crystal, space group, theory, result, measured
vacancy-ordered double perovskite dipotassium hexachloropalladate, "Fm-3m, cubic", r2SCAN+rVV10, computed Kane energy of the transition across the least direct gap 0.00 eV; computed height of the onset of absorption above the band gap 0.63 eV, -
monoclinic SnCaRb2O4, "P2/m, monoclinic", DFT (r2SCAN), density 5.12 g/cm³; energy above competing phases 51 meV/atom; cohesive energy 4.35 eV/atom, -
PtIn2, Fm-3m, DFT-PBE, net magnetic moment 0.0 μB per atom, -
AlB2-type titanium diboride, "P6/mmm, hexagonal", DFT-PBE, volume 9 Å³ per atom, volume = 8.55 Å³/atom (diffraction)